Simulation summary

GaRhSc4Zn2 (R-3m, rhombohedral) was studied in r2SCAN meta-GGA, where its resistivity times mean free path along worst axis equals 19.3 ×10⁻¹⁶ Ω m².

Within DFT (PBEsol), α-quartz GeO2 (P3121) is found to have a volume of 14 Å³ per atom. As measured, it has a volume of 13.53 Å³/atom (diffraction).

CeCoIn5 (P4/mmm, tetragonal) was studied in revTPSS, where its volume equals 22 Å³ per atom. In the lab, it shows a volume of 22.80 Å³/atom (diffraction).

Within r2SCAN+U+rVV10, Cl5MnPu (C2/c, monoclinic) is found to have a net moment of 1.4 μB per atom.